[r²SCAN] non-crystalline Ge30Se70 (remark: a learned potential made the glass): static dielectric constant = 7.644
[r²SCAN] Na2Mg2AsP (P4mm), at 300 K: frequency below which heat is carried (50%) = 54 cm-1, frequency below which heat is carried (90%) = 269 cm-1
[r²SCAN] YCm5N6 (C2/m): calculated band gap = 0.00 eV
[PBEsol] BaAgZn2Ga intermetallic (Imm2), at 2 GPa: volume = 21.1 Å³ per atom
[r²SCAN] Y2Pt7Al12 (P-6): absorption of a small sphere in water (400 to 700 nm) = 17 μm²/μm³, absorption of a small sphere in water (700 to 1350 nm) = 5.1 μm²/μm³
[r2SCAN+rVV10] B3 BeSe: bulk modulus = 81 GPa; vs lab value: bulk modulus 92.2 GPa (zinc blende (B3), powder, 300 K)
[r²SCAN] YMg2Pt9 (R-3m): interband ε2 (0.5 eV) = 76, interband ε2 (0.75 eV) = 78, interband ε2 (1 eV) = 63, interband ε2 (1.25 eV) = 40, interband ε2 (1.5 eV) = 33, interband ε2 (2 eV) = 23
[r²SCAN] La2Pd9In intermetallic (Cmmm): electrons per atom (filled shells, La 5d) = 1.8, band centre from the Fermi level (filled shells, La 5d) = -2.74 eV, electrons per atom (filled shells, La 4f) = 0.2, band centre from the Fermi level (filled shells, La 4f) = -2.13 eV, electrons per atom (filled shells, Pd 4d) = 9.3, band centre from the Fermi level (filled shells, Pd 4d) = -2.67 eV
[LAK] Cs2TlCl5 (cesium thallium chloride) (I4mm): calculated smallest direct gap = 2.675 eV
[r²SCAN] ScMgFe4 intermetallic (F-43m): permittivity at 633 nm (ε1) = -5.1, permittivity at 633 nm (ε2) = 14
[r²SCAN] Nd3WO9B (P63): bulk modulus = 134 GPa
[HSE06] Ta7NbN4 (tantalum niobium nitride) (P3m1), B replacing N (site 4 of 4), 1 in 16: density of states within about 0.4 eV of the Fermi level = 0.337 states/eV per atom
[r²SCAN] La2TaIr4Ge3 (P-4m2): shear modulus = 54.9 GPa, Young's modulus = 148 GPa, Poisson ratio = 0.35, density = 12.6 g/cm³, hydrostatic bulk modulus = 165 GPa, universal anisotropy index = 0.14
[PBEsol] CuTiZrS4 (copper titanium zirconium sulfide) (Imma), neutral Cu vacancy, 28-atom cell, from the pure elements: formation energy = 0.37 eV
[r²SCAN] Sr2CaAlSi2 (Ibam): magnetisation = 0.049 T, spin polarisation at Fermi level = 16 %
[HSE06] VNi3SeS3 (R3m): calculated band gap = 1.37 eV